First-principles data

[r²SCAN] KSbClF3 (Pbca): per-axis rms displacement of K atoms from equilibrium at 0 K = 0.066 Å, per-axis rms displacement of Sb atoms from equilibrium at 0 K = 0.044 Å, per-axis rms displacement of Cl atoms from equilibrium at 0 K = 0.069 Å, per-axis rms displacement of F atoms from equilibrium at 0 K = 0.074 Å
[r²SCAN] Y2HfO5 (yttrium hafnium oxide) (Pnma): phonon contribution to the Helmholtz free energy (T = 50 K) = 60 meV/atom, phonon contribution to the Helmholtz free energy (T = 100 K) = 58 meV/atom, phonon contribution to the Helmholtz free energy (T = 200 K) = 48 meV/atom, phonon contribution to the Helmholtz free energy (T = 298 K) = 29 meV/atom, phonon contribution to the Helmholtz free energy (T = 600 K) = -65 meV/atom, phonon contribution to the Helmholtz free energy (T = 1000 K) = -245 meV/atom
[r²SCAN] gamma-boron, (012) surface (remark: perhaps lowered by a distortion): γ_surf = 2.45 J/m²
[r²SCAN] Tl2Ta2Si3O12 (P213): theoretical density = 6.57 g/cc, E_compound − E_competing phases = -14 meV/atom, cohesive energy of the solid = 6.36 eV per atom
[r2SCAN+rVV10 with HSE06 band edges] P63/mmc Zr(0001) on Fm-3m Li3Sb(111) (remark: this method failed a lab check: a barrier's change between two metals on one substrate): n-type SBH = 0.292 eV, p-type SBH = 0.737 eV
[r²SCAN] BaMg3Ag2 intermetallic (C2/m): C_abs/V of a small sphere in water (400–700 nm) = 27 μm²/μm³, C_abs/V of a small sphere in water (700–1350 nm) = 3.0 μm²/μm³
[r²SCAN] BaCuF4 (I4/mcm): enthalpy of formation = -3.02 eV per atom
[r²SCAN] ZnMnScS4 (zinc manganese scandium sulfide) (Imma), at 600 K (remark: metallic, and in good metals electrons carry most of the heat; the lattice part leaves out scattering by electrons, so may be too high): intragrain lattice thermal conductivity along a for a grain size of 100 nm = 2.1 W/(m·K), phonon thermal conductivity in the b direction inside one 100 nm grain = 1.9 W/(m·K), grain-interior phonon thermal conductivity parallel to c at 100 nm grain size = 1.9 W/(m·K)
[r2SCAN+rVV10] R3m GeTe(11-20) on Cmcm Sr3Sn2O7(100): interface separation energy = 0.775 J/m², minimum distance across the interface d_min = 1.84 Å, interface dipole potential = 2.44 eV
[HSE06+SOC] Ag2Al2Te3Se (C2), electron carriers: Seebeck coefficient α for a doping density of 1e+18/cm³ at 900 K = -408 uV/K, Seebeck coefficient α for a doping density of 1e+19/cm³ at 900 K = -220 uV/K, Seebeck coefficient α for a doping density of 1e+20/cm³ at 900 K = -94 uV/K
[MACE-MPA-0 (a learned potential that was trained on PBE), at its own relaxed structure and not DFT's] tetragonal palladium sulfide: cell volume per atom = 18.0 Å3/atom; vs measured: volume 17.08 Å³/atom (diffraction)
[GGA-PBEsol] yttrium(III) selenide (P-3m1), +2.25% shear strain between [1-100] and [0001]: strong-absorption onset (α = 10 μm⁻¹) = 2.139 eV, spectral reflectance at 589 nm = 33.89 %, refractive index at 589 nm = 3.730, extinction coefficient k at 589 nm = 0.440, refractive index at 193 nm = 1.595, extinction coefficient k at 193 nm = 2.207
[r2SCAN+rVV10] CaNi (R-3m): interlayer sliding barrier = 1.30 meV/Å², sliding energy barrier (higher value if there are two interlayer gaps) = 1.30 meV/Å²
[r2SCAN+rVV10] GaZrBr7 (gallium zirconium bromide) (Pc): energy separation between the two highest valence bands = 0.00 eV
[r²SCAN] Mg5PdAu2Sn2 (P4/mbm): C_abs/V of a small sphere in water (400–700 nm) = 12 μm²/μm³, C_abs/V of a small sphere in water (700–1350 nm) = 1.7 μm²/μm³
[r2SCAN+rVV10] C6H14Cl5MoN2O2 (P-1): mean N Bader volume = 11.0 Å^3, mean H Bader volume = 5.9 Å^3, mean Mo Bader volume = 11.1 Å^3, mean C Bader volume = 8.7 Å^3, mean O Bader volume = 15.5 Å^3, mean Cl Bader volume = 29.8 Å^3
[r²SCAN] Y2Mg3Cu4 intermetallic (C2/m): yttrium 4d density of states at the Fermi energy per eV per yttrium atom = 1.10, copper 3d density of states at the Fermi energy per eV per copper atom = 0.074
[vdW-DF-C09] SRO (Imma), +2% biaxial strain in the (010) plane: density of electronic states g(E) within roughly 0.2 eV on either side of the Fermi level = 0.527 states/eV per atom, spin polarization P close to the Fermi level = -17.14 %, maximum atom-resolved spin moment = 1.195 μB; vs measured: unstrained SrRuO3 (perovskite, Pnma): ordered moment 1.4 μB (for Ru, neutron diffraction)
[HSE] CsK2In3Cl6 (C2/m): computed energy gap = 3.31 eV
[r2SCAN+rVV10] K4ZnAs2 (potassium zinc arsenide) (R-3m), at 300 K: a-axis phonon thermal conductivity κ_ph = 1.4 W/(m·K), lattice thermal conductivity along the b axis = 1.4 W/(m·K), LTC along the c-axis = 1.1 W/(m·K)
[r²SCAN] TiRu7 intermetallic (Fm-3m): cell volume per atom = 13.8 Å3/atom
[DD-RSH-CAM] Cs2Y2S3Te (P3m1), -4.5% biaxial strain in the (0001) plane, other dimensions held: computed energy gap = 1.52 eV
[HSE06+D3] Sb2OTe2 (P4/nmm): magnetization M = 0.00 μB per atom
[r2SCAN and r2SCAN+rVV10] LiBaAs (P-6m2): refractive index n_⊥ for polarisation normal to c = 2.706, index of refraction for c-polarized light = 3.104
[r²SCAN] TiPtSi (titanium platinum silicide) (P2_1/m): R at λ = 450 nm = 49 %, R at λ = 550 nm = 54 %, R at λ = 633 nm = 55 %, R at λ = 650 nm = 55 %
[r2SCAN+rVV10 shifted to the HSE06 gap] C16H13N3O4S2 (P-1): static refractive index n(0) = 1.82, high-frequency dielectric constant = 3.31, refractive index at 589 nm = 1.88, long-wavelength birefringence = 0.296, birefringence at a wavelength of 589 nm = 0.351, Abbe no. = 17
[r2SCAN+DMFT at 600 K] MnVO4 (manganese vanadium oxide) (Cmcm), double counting: following, bands: r2scan, kelvin: 600: proportion of states on the magnetic ions at the poorer edge of the DMFT band gap, defined as 0 if the gap is absent or set by a broad band = 32 %
[r²SCAN] YFe2B6 (yttrium iron boride) (Immm): yttrium electric field gradient (V_zz) = 0.38 ×10²¹ V/m², EFG asymmetry (Y) = 0.41, iron electric field gradient (V_zz) = -4.69 ×10²¹ V/m², EFG asymmetry (Fe) = 0.82
[r²SCAN] Ta12Sn3Bi (Pmmm): density of states at the Fermi energy including spin-orbit interaction = 1.01 per eV per atom
[r2SCAN shifted to the HSE06 gap+SOC] Sn2Sb2Se5 (P-3m1): ordinary-ray index of refraction at a wavelength of 589 nm = 4.80, RI at 589 nm (along c) = 6.01
[r2SCAN+U] MgNi2O4 (Cmcm): elastic constant C11 = 362 GPa, elastic constant C12 = 109 GPa, elastic constant C13 = 95.7 GPa, elastic constant C22 = 340 GPa, elastic constant C23 = 134 GPa, elastic constant C33 = 343 GPa
[r2SCAN with hybrid band edges] a-Al0.7Ti0.3O1.2N0.3/gallium nitride insulator-semiconductor interface (remark: a learned potential made the glass): hole barrier height = 0.432 eV